CaH2 (Fm-3m), +1% biaxial strain in the (001) plane, other dimensions held by HSE06+BSE -> binding energy of the lowest zero-momentum exciton 0.576 eV, n(589 nm) with excitonic effects 2.307
OsHBrCl6 (P1, No. 1) by r²SCAN+rVV10 -> conduction-band effective mass along c 1.4 m₀, electron effective mass at 20° from the normal to the ac plane 17 m₀, effective mass m_n* for electrons 20° away from the a axis 39 m₀
Er3NiAl3Ge2 (P-62m) by DFT (r2SCAN) -> average partial charge on erbium by Bader partitioning 1.47 e, average partial charge on nickel by Bader partitioning -2.39 e, average partial charge on aluminum by Bader partitioning 0.79 e, average partial charge on germanium by Bader partitioning -2.18 e
geikielite (MgTiO3) (R-3), (10-17) surface by r²SCAN+rVV10 -> surface energy 1.39 J/m2
lithium thallium titanium chloride LiTl2TiCl6 (P-3m1, No. 164) by hybrid DFT (HSE06) -> maximum local spin moment 0.861 μ_B
SiC (P-6m2, No. 187) by RPA@r²SCAN -> formation energy from the elements 1.13 eV/atom; vs lab value: SiC (F-43m): formation enthalpy = -73.1 kJ/mol (at 298 K)
MgCo6Ga5 (Immm) by DFT (r2SCAN) -> volume 11.9 A^3/atom
Ni2V2O7 (C2/m), (110) surface, ending in O over O and Ni, from the bulk band edges by hybrid DFT (HSE06) -> CBM depth below vacuum 5.06 eV
lead beryllium aluminum oxide PbBe3Al2O7 (P63mc, No. 186) by DFT (r2SCAN) -> shear modulus G 116 GPa, Young modulus 288 GPa
Ti2TaNb3 (P-1) by DFT (r2SCAN) -> principal component of the electric field gradient at the tantalum site 3.13 ×10²¹ V/m², tantalum electric field gradient (EFG) asymmetry parameter 0.59, absolute value of the nuclear quadrupole coupling constant of tantalum 240 MHz, Ta NQR frequency ν_NQR (highest line) 49.5 MHz
Sc6SiGeC2 (Fm-3m, No. 225), ε_biax = +1.6% in the (001) plane by DFT-PBEsol -> min. optical phonon freq. at Γ (imag. as negative) 80.55 cm-1
intermetallic Ag2Au2In (C2/m, No. 12) by DFT (r2SCAN) -> density of states at the Fermi energy including spin-orbit interaction 0.27 per eV per atom
lanthanum magnesium nitride La3MgN (Pm-3m, No. 221) by r²SCAN with the coupling to phonons -> r2SCAN electronic specific heat coefficient γ, including any spin-orbit correction 16.20 mJ/(mol K²)
Ti2WSiC4 (Pm, No. 6), P_C center (next to 1 Si, 2 Ti and 1 W), 1 in every 16 substituted by DFT (r2SCAN) -> unit-cell edge length a 5.791 angstrom, lattice parameter b 3.248 angstrom, cell parameter along the c axis 10.78 angstrom, mean distance between the dopant and its 4 nearest neighbours 2.328 angstrom, ΔV/V (per-atom volumes) 2.634 %
scandium gallium aluminum oxide ScGaAl2O6 (C2/c, No. 15), free carriers (electrons) by r²SCAN+SOC -> maximum power factor per unit relaxation time (PF/τ) at 300 K 12 ×10¹⁰ W/(m K² s), maximum power factor per unit relaxation time (PF/τ) at 600 K 23 ×10¹⁰ W/(m K² s), maximum power factor per unit relaxation time (PF/τ) at 900 K 31 ×10¹⁰ W/(m K² s)
YNi2Zn2 (I4/mmm) by DFT (r2SCAN) -> Y 4d projected DOS at the Fermi level (states/eV per Y atom) 0.77, Ni 3d projected DOS at the Fermi level (states/eV per Ni atom) 0.41, Zn 3d projected DOS at the Fermi level (states/eV per Zn atom) 0.014
intermetallic Ti3Co4 (I4/mmm, No. 139) by PBEsol+SOC -> magnetic moment per atom 0.71 μB per atom
intermetallic Au2CuBi (Fm-3m, No. 225) by WC -> formation energy from the elements 0.26 eV/atom
intermetallic MnFe14Co (Cmmm, No. 65) by r²SCAN+SOC -> κ (magnetic hardness) 0.10, spin magnetization 2.60 T
intermetallic Fe2CoPt2Ni3 (Pmmm, No. 47), -0.75% [100] uniaxial strain by DFT-PBEsol -> unit-cell edge length a 3.575 angstrom, lattice parameter b 3.673 angstrom, cell parameter along the c axis 7.253 angstrom, theoretical density 12.85 g/cm³, average nearest-neighbour interatomic distance 2.543 angstrom, d_min(Pt–first shell) 2.544 angstrom
In2Al5Sb4As3 (R3m), at 1 GPa by PET-OMAD-S+D3(BJ) (machine-learned potential) -> volume 26.6 A^3/atom
intermetallic Sr5AgAu (P21/m, No. 11) by DFT (r2SCAN) -> theoretical band gap E_g 0.00 eV
NiFrP3O9 (R32, No. 155) by r²SCAN+U -> spacing between the uppermost valence band and the next one of like spin 0.00 eV
β-AlNi by CHGNet 0.3.0 (machine-learned potential) -> VRH shear modulus G 23.18 GPa, aggregate Young's modulus Y (VRH) 66.33 GPa, elastic constant C11 164.1 GPa, elastic constant C12 154.6 GPa, elastic constant C13 154.8 GPa, elastic constant C33 180.7 GPa; vs lab value: shear modulus = 71.5 GPa (B2, 298 K), Young's modulus = 190 GPa, C11 = 204.6 GPa (single crystal), C12 = 143 GPa (B2, single crystal, 298 K)
Na2BeBr4 (Pnma) by r²SCAN+SOC -> valence-band spin-splitting energy 0.00 meV, VB spin-splitting coefficient α 0.00 eV Å, CB spin splitting 0.00 meV, k-linear conduction-band spin-splitting coefficient 0.00 eV Å
In2GeS (I-42d, No. 122), free carriers (electrons) by r²SCAN+SOC (remark: The undoped crystal's own electrons and holes change the coefficient by 10 μV/K or more up to 10¹⁸ per cm³ at 600 K and up to 10¹⁸ at 900 K, and the second set's often at heavier doping and lower temperature too. Those values hang on the gap, and on giving electrons and holes the same relaxation time. r2SCAN usually makes a gap too narrow. HSE06 gives these bands a gap of 0.70 eV) -> maximum power factor per unit relaxation time (PF/τ) at 300 K 0.76 ×10¹⁰ W/(m K² s), maximum power factor per unit relaxation time (PF/τ) at 600 K 2.1 ×10¹⁰ W/(m K² s), maximum power factor per unit relaxation time (PF/τ) at 900 K 4.0 ×10¹⁰ W/(m K² s)
Mn2Ge (P63/mmc), (10-10) surface, 10.7 Å film by PBEsol+DMFT -> maximum dynamically screened moment of a d shell in the paramagnetic state 3.549 μ_B, largest equal-time local magnetic moment of any d shell 3.693 μ_B
CoS2C2N2 (C2/m, No. 12) by r²SCAN+rVV10 -> interlayer spacing in the crystal 5.81 angstrom, shortest distance between atoms in adjacent layers 3.55 angstrom
lithium molybdenum oxide Li12Mo5O17 (P-1, No. 2) by r²SCAN+U -> Mo 4d orbital occupancy per atom 3.7, centre of gravity of the occupied Mo 4d states with respect to the top of the valence band -4.62 eV, O 2p orbital occupancy per atom 5.1, centre of gravity of the occupied O 2p states with respect to the top of the valence band -4.01 eV
sodium silver fluoride NaAgF2 (P21/m, No. 11), +2% [100] uniaxial strain by DFT (r2SCAN) -> volume 13.4 A^3/atom
intermetallic YTiZrIr2 (I-4m2, No. 119) by hybrid DFT (HSE06) -> average DOS within approximately ±0.2 eV of the Fermi level 0.675 states/eV per atom
C4H12Cl4FeN (Pma2, No. 28) by r²SCAN+rVV10 -> volume 12.4 A^3/atom; vs lab value: volume = 13.50 Å³/atom (295 K, diffraction)